B2 Hf2 In1 Ru5 (P4/mbm, No. 127) / r²SCAN / ⟨V_Bader⟩(Hf): 12.6 Å^3 / ⟨V_Bader⟩(Ru): 16.5 Å^3 / ⟨V_Bader⟩(In): 14.9 Å^3 / ⟨V_Bader⟩(B): 7.7 Å^3
zinc molybdenum oxide (P2/c, No. 13) / r²SCAN / magnetization M: 0.00 μB/atom
As2 La6 Sn1 Te3 (C2/m, No. 12) / r2SCAN+rVV10 / ρλ along the worst axis: 32.6 ×10⁻¹⁶ Ω m²
GaN(000-1)/ErAu2 interface / r²SCAN / interface energy: 0.97 J m⁻²
Ba2 Cu2 S3 (C2/m, No. 12), electron transport / r2SCAN+SOC (remark: The undoped crystal's own electrons and holes change the coefficient by 10 μV/K or more up to 10¹⁹ per cm³ at 900 K, and the second set's often at heavier doping and lower temperature too. Those values hang on the gap, and on giving electrons and holes the same relaxation time. r2SCAN usually makes a gap too narrow. HSE06 gives these bands a gap of 1.49 eV) / highest power factor normalised by the relaxation time at 300 K: 5.6 ×10¹⁰ W/(m K² s) / highest power factor normalised by the relaxation time at 600 K: 15 ×10¹⁰ W/(m K² s) / highest power factor normalised by the relaxation time at 900 K: 27 ×10¹⁰ W/(m K² s)
Pb1 Sr2 (Pnma, No. 62) / r²SCAN / Pugh ratio (K/G): 1.68 / longitudinal wave velocity: 2.90 km/s / shear-wave speed c_s: 1.67 km/s / average speed of sound: 1.85 km/s / Debye temperature (Θ_D): 162 K / minimum lattice thermal conductivity: 0.30 W/(m·K)
Cl7 Hg2 Rb3 (I4/mmm, No. 139) / HSE06 / calculated E_g: 1.61 eV
B3 O6 Sc1 (Ibam, No. 72) / r²SCAN / magnetization M: 0.00 μB/atom
As4 Fe6 Mg1 (P-6m2, No. 187) / r²SCAN / elastic stiffness constant C11: 172 GPa / elastic stiffness constant C12: 76.3 GPa / elastic stiffness constant C13: 62.5 GPa / elastic stiffness constant C33: 146 GPa / elastic stiffness constant C44: 40.0 GPa
Mg1 O5 Zn4 (P3m1, No. 156) / HSE06 / calculated minimum direct band gap: 2.74 eV [experiment: Zn0.8Mg0.2O (alloy, Fm-3m): smallest direct gap 4.73 eV (film, abstract says band gap)]
Ga_Ge or Ga_Si at the Ge/Si(001) interface, 2D concentration of 1.69×10¹⁴ atoms per cm² / r²SCAN / ΔE_seg (bulk Si → interface): -0.53 eV / ΔE_seg (bulk Ge → interface): 0.11 eV / impurity energy in bulk germanium relative to bulk silicon: -0.64 eV
a-W4N / r²SCAN (remark: a learned potential made the glass) / mass density ρ_m: 17.1 g/cm^3
As2 Cu4 Sr1 (P4_2/mnm, No. 136) / HSE12s / density of states within about 0.4 eV of the Fermi energy: 0.144 states/eV per atom
LiSr2ReO6 (I4/m) / G0W0 with spin-orbit coupling / calculated E_g: 3.77 eV
As1 Ca2 I1 (R-3m, No. 166), free holes / HSE06+SOC / highest power factor normalised by the relaxation time at 300 K with a Seebeck coefficient of magnitude no less than 100 microvolts per K: 3.7 ×10¹⁰ W/(m K² s)
cubic Ir(100)/fcc Rh(100) interface, lattice match 3 / r2SCAN+rVV10 / work of separation W_sep: 6.69 J m⁻² / d_min (film–substrate): 2.70 Å / work function difference (Ir minus Rh): 0.549 eV